Computed values

Formula	Symmetry	System	Theory	Result	expt.
Ni3In7 with 7 of 14 In atoms replaced by Sn	-	-	DFT (r2SCAN)	volume change on formation from the elements -10.2 %; formation energy relative to the pure elements -0.140 eV/atom; energy above the convex hull of competing phases 0.037 eV/atom	-
cubic ZrRuNiAl	F-43m	-	PBEsol+DMFT	Sommerfeld coefficient 8.132 mJ/(mol K²)	-
La2Ir3PdSb4	P-4m2	-	DFT (r2SCAN)	E_hull 8 meV/atom; cohesive energy 5.18 eV atom⁻¹; total density of states (TDOS) at EF 0.60 per eV per atom; unrenormalised electronic heat capacity coefficient 14.2 mJ/(mol K²); calculated density 10.85 g cm⁻³; spin-orbit-corrected formation energy per atom -0.810 eV atom⁻¹	-
orthorhombic ScIrGe2	Immm	-	DFT (r2SCAN)	E_hull 45 meV/atom; cohesive energy 5.46 eV atom⁻¹; total density of states (TDOS) at EF 0.34 per eV per atom; unrenormalised electronic heat capacity coefficient 3.20 mJ/(mol K²); calculated density 8.97 g cm⁻³; spin-orbit-corrected formation energy per atom -0.725 eV atom⁻¹	-
double perovskite Ca2InTaO6	-	-	DFT (r2SCAN)	S_vib at 50 K 11 J/(mol K); S_vib at 100 K 49 J/(mol K); S_vib at 200 K 135 J/(mol K); S_vib at 298 K 207 J/(mol K); S_vib at 600 K 360 J/(mol K); S_vib at 1000 K 482 J/(mol K)	-
tetragonal Pd5AgP	P4/mmm	-	DFT (r2SCAN)	S_vib at 50 K 27.3 J/(mol K); S_vib at 100 K 88.9 J/(mol K); S_vib at 200 K 185.5 J/(mol K); S_vib at 298 K 249.9 J/(mol K); S_vib at 600 K 368.2 J/(mol K); S_vib at 1000 K 457.1 J/(mol K)	-
LaPt4Zn6	P-6m2	-	DFT (r2SCAN)	E_hull 24 meV/atom; cohesive energy 3.90 eV atom⁻¹; total density of states (TDOS) at EF 0.27 per eV per atom; unrenormalised electronic heat capacity coefficient 7.0 mJ/(mol K²); calculated density 11.7 g cm⁻³; spin-orbit-corrected formation energy per atom -0.651 eV atom⁻¹	-
hexagonal YVGe3	P6_3/mmc	-	DFT (r2SCAN)	E_hull 31 meV/atom; cohesive energy 4.60 eV atom⁻¹; total density of states (TDOS) at EF 0.16 per eV per atom; unrenormalised electronic heat capacity coefficient 1.90 mJ/(mol K²); calculated density 6.42 g cm⁻³	-
tetragonal MgPd4Au4	I4/mmm	-	DFT (r2SCAN)	E_hull 10 meV/atom; cohesive energy 3.84 eV atom⁻¹; total density of states (TDOS) at EF 0.32 per eV per atom; unrenormalised electronic heat capacity coefficient 6.84 mJ/(mol K²); calculated density 14.17 g cm⁻³; spin-orbit-corrected formation energy per atom -0.309 eV atom⁻¹	-
orthorhombic Co4CuAgAl2	Cmmm	-	PBEsol+DMFT	Sommerfeld coefficient 98.80 mJ/(mol K²)	-
trigonal Y3ZnGa2	P-3m1	-	DFT (r2SCAN)	E_hull 56 meV/atom; cohesive energy 3.84 eV atom⁻¹; total density of states (TDOS) at EF 0.52 per eV per atom; unrenormalised electronic heat capacity coefficient 7.44 mJ/(mol K²); calculated density 5.77 g cm⁻³	-
monoclinic Y4AuAsTe2	P2/m	-	r²SCAN+rVV10	E_hull 63 meV/atom; cohesive energy 5.13 eV atom⁻¹; total density of states (TDOS) at EF 0.62 per eV per atom; unrenormalised electronic heat capacity coefficient 11.60 mJ/(mol K²); calculated density 6.76 g cm⁻³; spin-orbit-corrected formation energy per atom -1.483 eV atom⁻¹	-
orthorhombic TiB	Pnma	-	DFT (r2SCAN)	isobaric heat capacity at 300 K 36.2 J/(mol K); gravimetric heat capacity (T = 300 K) 0.617 J/(g K); electronic heat capacity 0.6 J/(mol K)	-
hexagonal La2CuGa3	P-6m2	-	DFT (r2SCAN)	E_hull 27 meV/atom; cohesive energy 4.02 eV atom⁻¹; total density of states (TDOS) at EF 0.74 per eV per atom; unrenormalised electronic heat capacity coefficient 10.44 mJ/(mol K²); calculated density 6.55 g cm⁻³	-
tetragonal Ca5Pt2Sn	I4/mcm	-	DFT (r2SCAN)	E_hull 0.0 meV/atom; cohesive energy 4.00 eV atom⁻¹; total density of states (TDOS) at EF 0.51 per eV per atom; unrenormalised electronic heat capacity coefficient 9.60 mJ/(mol K²); calculated density 5.33 g cm⁻³; spin-orbit-corrected formation energy per atom -0.846 eV atom⁻¹	-
Ti12Sn3Bi	Pmmm	-	DFT (r2SCAN)	E_hull 2 meV/atom; cohesive energy 4.57 eV atom⁻¹; total density of states (TDOS) at EF 0.78 per eV per atom; unrenormalised electronic heat capacity coefficient 29.3 mJ/(mol K²); calculated density 6.42 g cm⁻³; spin-orbit-corrected formation energy per atom -0.295 eV atom⁻¹	-
monoclinic ZrSnF6	P2/c	-	r²SCAN+rVV10	S_vib at 50 K 18.4 J/(mol K); S_vib at 100 K 58.4 J/(mol K); S_vib at 200 K 140.8 J/(mol K); S_vib at 298 K 204.8 J/(mol K); S_vib at 600 K 332.8 J/(mol K); S_vib at 1000 K 432.0 J/(mol K)	-
cubic SrCaAuP	F-43m	-	DFT (r2SCAN)	minimum optical phonon frequency ω_min at the Γ point (imaginary modes negative) 80.25 1/cm; direction-averaged CLTE at 300 K 18.03 ppm/°C; average Grüneisen parameter at 300 K 1.789; heat capacity at 300 K under constant pressure 99.32 J/(mol K); entropy at 298.15 K 169.88 J/(mol K)	-
trigonal Y3CuAu2	P-3m1	-	DFT (r2SCAN)	E_hull 34 meV/atom; cohesive energy 4.54 eV atom⁻¹; total density of states (TDOS) at EF 0.50 per eV per atom; unrenormalised electronic heat capacity coefficient 7.02 mJ/(mol K²); calculated density 8.95 g cm⁻³; spin-orbit-corrected formation energy per atom -0.707 eV atom⁻¹	-
In3Al2P5	I-4m2	-	PET-OMAD-S (machine-learned potential)	minimum optical phonon frequency ω_min at the Γ point (imaginary modes negative) 54.85 1/cm; direction-averaged CLTE at 300 K 2.387 ppm/°C; average Grüneisen parameter at 300 K 0.330; heat capacity at 300 K under constant pressure 219.5 J/(mol K); entropy at 298.15 K 289.1 J/(mol K)	-
cubic V6GaIr	Pm-3	SL with (m, n) = (1, 1)	PBEsol+DMFT	Sommerfeld coefficient 24.016 mJ/(mol K²)	-
tetragonal Ti3Ga	I4/mmm	-	PBEsol+DMFT	Sommerfeld coefficient 11.280 mJ/(mol K²)	-
monoclinic Na4P2S6	C2/m	-	DFT (r2SCAN)	S_vib at 50 K 35 J/(mol K); S_vib at 100 K 114 J/(mol K); S_vib at 200 K 251 J/(mol K); S_vib at 298 K 350 J/(mol K); S_vib at 600 K 545 J/(mol K); S_vib at 1000 K 694 J/(mol K)	-
monoclinic FePO4	-	-	r²SCAN+U	constant-volume heat capacity at 50 K 15.0 J/(mol K); constant-volume heat capacity at 100 K 40.2 J/(mol K); constant-volume heat capacity at 200 K 76.2 J/(mol K); constant-volume heat capacity at 298 K 97.8 J/(mol K); constant-volume heat capacity at 600 K 129.0 J/(mol K); constant-volume heat capacity at 1000 K 141.0 J/(mol K)	-
orthorhombic Ca2Si	Pnma	-	first-order quasi-harmonic phonons in HSE06 (with r²SCAN's k-mesh correction)	αL (directional avg., 300 K, HSE06) 15.1 ppm/°C; linear expansion coefficient α averaged over 300–1000 K with the HSE06 hybrid functional 15.8 ppm/°C; Grüneisen γ (300 K, HSE06) 1.21; (∂P/∂T)_V at 300 K (HSE06) 1.69 MPa/K; HSE06 bulk modulus (Reuss average) at 300 K 36.4 GPa; constant-pressure heat capacity Cp at 300 K (HSE06) 71.4 J/(mol K)	-
PtHfO4	Imma	-	r²SCAN, quasi-harmonic to first order, at constant pressure, with the electrons' part, if any	constant-pressure heat capacity Cp at 300 K computed with the r2SCAN functional 110.4 J/(mol K)	-
tetragonal Ca5Al3	I4/mcm	-	DFT (r2SCAN)	E_hull 33 meV/atom; cohesive energy 2.85 eV atom⁻¹; total density of states (TDOS) at EF 0.59 per eV per atom; unrenormalised electronic heat capacity coefficient 11.12 mJ/(mol K²); calculated density 1.87 g cm⁻³	-
Zr3NiO	Cmcm	-2% biaxial strain in the (001) plane	PBEsol+DMFT	Sommerfeld coefficient 8.105 mJ/(mol K²)	-
monoclinic CuTh2(PO4)3	C2/c	-	DFT (r2SCAN)	constant-volume heat capacity at 50 K 65 J/(mol K); constant-volume heat capacity at 100 K 146 J/(mol K); constant-volume heat capacity at 200 K 243 J/(mol K); constant-volume heat capacity at 298 K 304 J/(mol K); constant-volume heat capacity at 600 K 392 J/(mol K); constant-volume heat capacity at 1000 K 425 J/(mol K)	-
weberite-type Y3TaO7	C222_1	-	DFT (r2SCAN)	V(300 K) 13.39 A^3/atom; crystal density (300 K) 6.31 g cm⁻³; static bulk modulus B0 142 GPa; K(T = 0 K) 140 GPa; K(T = 300 K) 138 GPa; isobaric heat capacity at 300 K 218 J/(mol K)	volume 13.17 Å³/atom (diffraction)
AuSb3Se3	P21/m	-	r²SCAN+rVV10	E_hull 62 meV/atom; cohesive energy 3.06 eV atom⁻¹; total density of states (TDOS) at EF 0.31 per eV per atom; unrenormalised electronic heat capacity coefficient 5.18 mJ/(mol K²); calculated density 7.27 g cm⁻³; spin-orbit-corrected formation energy per atom -0.155 eV atom⁻¹	-
orthorhombic V3Ru3Pt2	Pmmm	-	DFT (r2SCAN)	E_hull 46 meV/atom; cohesive energy 5.92 eV atom⁻¹; total density of states (TDOS) at EF 0.60 per eV per atom; unrenormalised electronic heat capacity coefficient 11.28 mJ/(mol K²); calculated density 12.68 g cm⁻³; spin-orbit-corrected formation energy per atom -0.391 eV atom⁻¹	-